| Formula | Symmetry | System | Functional | Result | measured |
|---|---|---|---|---|---|
| W5Ti3 | Im-3m | - | PBEsol | lowest optical phonon at the zone centre (negative if imaginary) 115.5 cm⁻¹; mean linear thermal expansion coefficient at 300 K 6.267 10⁻⁶/K; mean Grüneisen parameter at 300 K 1.700; heat capacity at constant pressure at 300 K 195.76 J/(mol K); entropy at 298.15 K 267.68 J/(mol K) | - |
| Al8Ir2Mo | Immm | - | r²SCAN | energy above hull 12 meV/atom; cohesive energy 5.06 eV/atom; states at Fermi level 0.12 per eV per atom; unenhanced Sommerfeld coefficient 3.2 mJ/(mol K²); density 6.97 g/cm³; formation energy with spin-orbit coupling -0.631 eV/atom | - |
| Fe4MnV5 | P4/mmm | - | PBEsol+DMFT | electronic heat capacity coefficient γ 124.9 mJ/(mol K²) | - |
| ZrPbO4 | P2/c | - | a learned potential, harmonic, at constant volume, without any electrons' part, on a structure that the potential relaxed and DFT didn't | harmonic heat capacity at 298 K by a learned potential 116.4 J/(mol K) | - |
| Zr3MgN | Cmcm | - | r²SCAN | energy above hull 33 meV/atom; cohesive energy 5.52 eV/atom; states at Fermi level 0.47 per eV per atom; unenhanced Sommerfeld coefficient 5.50 mJ/(mol K²); density 5.55 g/cm³ | - |
| Pd2AgCs3F9 | P-3m1 | - | r²SCAN | energy above hull 15 meV/atom; cohesive energy 3.53 eV/atom; states at Fermi level 0.22 per eV per atom; unenhanced Sommerfeld coefficient 7.8 mJ/(mol K²); density 5.82 g/cm³ | - |
| suredaite (SnPbS3) | - | - | r2SCAN+rVV10 | isochoric heat capacity (50 K) 39.0 J/(mol K); isochoric heat capacity (100 K) 74.5 J/(mol K); isochoric heat capacity (200 K) 106.0 J/(mol K); isochoric heat capacity (298 K) 115.5 J/(mol K); isochoric heat capacity (600 K) 122.5 J/(mol K); isochoric heat capacity (1000 K) 124.0 J/(mol K) | - |
| Ga4Mn | Im-3m | +1% (001) biaxial strain | PBEsol+DMFT | electronic heat capacity coefficient γ 19.625 mJ/(mol K²) | Ga4Mn (Im-3m): Sommerfeld coefficient 9.15 mJ/(mol K²) (at low temperatures, by relaxation calorimetry, on several crystals glued together) |